[r²SCAN] La2Pd2Si3 [Cmcm]: La 5d PDOS per atom integrated over occupied states = 2.3, occupied La 5d band center relative to the Fermi level = -2.58 eV, La 4f PDOS per atom integrated over occupied states = 0.2, occupied La 4f band center relative to the Fermi level = -1.96 eV, Pd 4d PDOS per atom integrated over occupied states = 9.2, occupied Pd 4d band center relative to the Fermi level = -3.39 eV
[r2SCAN+rVV10] KPaBr5 [C2/c]: shortest Pa–Br distance = 2.74 Å, shortest K–Br distance = 3.27 Å
[r²SCAN] Tm5Ru2 [C2/c]: unscreened plasma frequency = 1.98 eV, square root of the mean-square Fermi velocity = 2.31 ×10⁵ m/s, product of resistivity and mean free path = 31.5 ×10⁻¹⁶ Ω m², lowest plasma frequency ωp = 1.63 eV, ħω_p (max) = 2.13 eV, ρλ product along the best axis = 27.4 ×10⁻¹⁶ Ω m²
[HSE06] rhombohedral perovskite lanthanum aluminate, aluminum-site silicon next to aluminum-site silicon (remark: shallow levels aren't counted): charge state stable across the entire band gap = 2 e
[r2SCAN and r2SCAN+rVV10] InAlTe3 [Cc]: optical permittivity ε_opt = 8.24, ionic dielectric constant ε_ion = 3.34, refractive index = 2.87, birefringence = 0.145, normal-incidence reflectivity from ε∞ = 0.234, electronic polarizability volume = 28.6 Å³ per formula unit
[r²SCAN] Y2ZrPt9 [P4/mmm]: density of states at the Fermi level with spin-orbit coupling = 0.60 per eV per atom, cohesive energy Ec including the spin-orbit interaction = 6.05 eV per atom
[r²SCAN] Sr2CuZn3 [Fmmm]: absorption cross section per particle volume (C_abs/V) for a small sphere immersed in water, 400 to 700 nm = 30 μm²/μm³, absorption cross section per particle volume (C_abs/V) for a small sphere immersed in water, 700 to 1350 nm = 7.1 μm²/μm³
[r²SCAN] Y2CoNi [P2_1/m]: log-log slope of magnetic moment versus volume = 1.85, incompressibility K = 70.2 GPa
[r²SCAN] La5Pt2O12 [C2/m]: average frequency weighted by the La partial VDOS = 136 cm^-1, average frequency weighted by the Pt partial VDOS = 198 cm^-1, average frequency weighted by the O partial VDOS = 391 cm^-1
[r²SCAN] LiSrInO3 [P2_1/m]: convex hull distance ΔE_hull = 29 meV/atom, cohesive energy per atom = 4.65 eV per atom, theoretical density = 5.47 g cm⁻³
[r²SCAN] Ti8CrGa2 [Immm] (remark: metallic, and in good metals electrons carry most of the heat): K/μ = 1.80, longitudinal wave speed cL = 5.87 km s⁻¹, speed of sound (transverse waves) = 3.31 km s⁻¹, average elastic wave velocity vm = 3.69 km s⁻¹, Debye temperature TD = 432 K, minimum lattice thermal conductivity κ_min = 1.1 W/m·K
[r²SCAN] La5Sn3I [P6_3/mcm]: elastic modulus c11 = 106 GPa, elastic modulus c12 = 38.5 GPa, elastic modulus c13 = 29.7 GPa, elastic modulus c33 = 70.9 GPa, elastic modulus c44 = 29.7 GPa
[PBEsol] Al3N2As [P6_3mc]: lowest ω_opt(Γ) (< 0 if imaginary) = 40.72 cm^-1
[PBEsol+DMFT] LiFeHfSnO6 [R3] (remark: not the ground state): max. long-lived d moment (PM state) = 4.716 μ_B, maximum short-time (τ = 0) d-shell moment = 4.743 μ_B
[r2SCAN+rVV10] C34H31NO2 [P1]: shortest H–O distance = 0.97 Å, shortest C–H distance = 1.08 Å, shortest C–N distance = 1.34 Å, distance between nearest carbon atoms = 1.39 Å, shortest C–O distance = 1.43 Å
[r²SCAN] Pd2Se3 [Pmmn]: ΔEf = -0.34 eV per atom
[PET-OMAD-S (machine-learned potential)] MgZn3STeSe2 [Pmm2]: polycrystalline transverse sound velocity = 2.197 km s⁻¹, θD from the mean sound velocity = 255.1 K
[r²SCAN] Cu2Ga [I4/mmm], non-spin-polarized: ΔEf = -0.07 eV per atom
[r2SCAN+rVV10] RaCd2Sb2 [P-3m1]: mh* (ab plane) = 0.26 m₀, mh* (∥ c) = 0.54 m₀
[HSE06] Cu3AsS4 [P-43m], -1% uniaxial strain along [110] (remark: doubtful): calculated direct gap Eg,dir = 0.850 eV [experiment: unstrained Cu3AsS4 (Pmn21): smallest direct gap 1.44 eV (optical and photocurrent spectra)]
[r²SCAN] YAuO [P4/nmm]: absorption cross section per particle volume (C_abs/V) for a small sphere immersed in water, 400 to 700 nm = 19 μm²/μm³, absorption cross section per particle volume (C_abs/V) for a small sphere immersed in water, 700 to 1350 nm = 3.2 μm²/μm³
[r²SCAN] VRh4Zn2Ge [P4/mmm]: V 3d PDOS per atom integrated over occupied states = 3.7, occupied V 3d band center relative to the Fermi level = -2.32 eV, Rh 4d PDOS per atom integrated over occupied states = 8.5, occupied Rh 4d band center relative to the Fermi level = -3.12 eV, Zn 3d PDOS per atom integrated over occupied states = 10, occupied Zn 3d band center relative to the Fermi level = -7.58 eV
[PBEsol] chalcopyrite silver aluminum selenide (remark: doubtful): average high-frequency dielectric constant = 7.386, average lattice thermal conductivity at 300 K = 1.023 W/m·K, lattice thermal conductivity perpendicular to the c axis at 300 K = 1.099 W/m·K, κL,c(300 K) = 0.871 W/m·K, isotropic average of the lattice thermal conductivity tensor at 300 K in the absence of isotopic disorder = 1.027 W/m·K, orientationally averaged refractive index in the long-wavelength limit = 2.718 [experiment: refractive index 2.47 (chalcopyrite)]
[r²SCAN] NbCuIn [I4mm]: absorption cross section per particle volume (C_abs/V) for a small sphere immersed in water, 400 to 700 nm = 10 μm²/μm³, absorption cross section per particle volume (C_abs/V) for a small sphere immersed in water, 700 to 1350 nm = 5.8 μm²/μm³
[r²SCAN] Mg4PdAg2Au [R-3m]: absorption cross section per particle volume (C_abs/V) for a small sphere immersed in water, 400 to 700 nm = 17 μm²/μm³, absorption cross section per particle volume (C_abs/V) for a small sphere immersed in water, 700 to 1350 nm = 2.2 μm²/μm³
[r²SCAN] ZrCrRuAl [F-43m]: average Zr Bader charge = 1.34 e, average Cr Bader charge = -0.01 e, average Ru Bader charge = -2.30 e, average Al Bader charge = 0.97 e
[TASK] SiN2 [P-6m2]: TASK-calculated energy separation between the lowest direct gap and the fundamental gap = 1.24 eV
[HSE06+SOC] KMgSb [P4/nmm], positive charge carriers (holes): (S²σ/τ)_max at T = 300 K = 6.2 ×10¹⁰ W/(m K² s), (S²σ/τ)_max at T = 600 K = 15 ×10¹⁰ W/(m K² s), (S²σ/τ)_max at T = 900 K = 27 ×10¹⁰ W/(m K² s)
[HSE06] Sc2Cu2GeSn [P3m1]: electronic density of states near the Fermi level (within about 0.2 eV) = 0.122 states/eV per atom
[r²SCAN] Mo12Ge3Si [Pmmm]: calculated band gap = 0.00 eV
[r2SCAN with HSE06 band edges] SrMoN3 [P1], nitrogen-site carbon, 1a position, fractional coordinates 0.65, 0.38, 0.68, equilibrated with the crystal's decomposition phases: midgap formation energy = 1.09 eV
[r²SCAN] Ta2Pd3S8 [Pbam], T/K = 300: median heat-carrier speed in the most thermally conductive direction = 2.3 km s⁻¹, median τph (heat carriers, highest-κ direction) = 28 ps